DFT results

Task: estimate the a learned potential, on a structure that the potential relaxed and DFT didn't result for K2W3Mo3Te6 [Pm].
Answer: MLIP-relaxed volume (no DFT relaxation) 38.09 A^3/atom, MLFF formation energy E_form of the MLFF-optimised structure without DFT re-optimisation -0.343 eV per atom and machine-learned force field energy above the hull of competing phases (MLFF-optimised geometry, not optimised by DFT) 102 meV per atom

Task: estimate the a learned potential, on a structure that the potential relaxed and DFT didn't result for BaMg4B5 [P4/mmm].
Answer: MLIP-relaxed volume (no DFT relaxation) 16.09 A^3/atom, MLFF formation energy E_form of the MLFF-optimised structure without DFT re-optimisation -0.254 eV per atom and machine-learned force field energy above the hull of competing phases (MLFF-optimised geometry, not optimised by DFT) 43 meV per atom

Q: What does a learned potential, on a structure that the potential relaxed and DFT didn't give for orthorhombic AgCuS [Cmcm, #63]?
A: The MLIP-relaxed volume (no DFT relaxation) is 18.48 A^3/atom, the MLFF formation energy E_form of the MLFF-optimised structure without DFT re-optimisation is -0.159 eV per atom and the machine-learned force field energy above the hull of competing phases (MLFF-optimised geometry, not optimised by DFT) is 10 meV per atom.
When AgCuS (Cmcm) is measured, the volume is 18.00 Å³/atom (diffraction).

Task: estimate the a learned potential, on a structure that the potential relaxed and DFT didn't result for K4MgMoN4 [I222].
Answer: MLIP-relaxed volume (no DFT relaxation) 18.37 A^3/atom, MLFF formation energy E_form of the MLFF-optimised structure without DFT re-optimisation -0.361 eV per atom and machine-learned force field energy above the hull of competing phases (MLFF-optimised geometry, not optimised by DFT) 40 meV per atom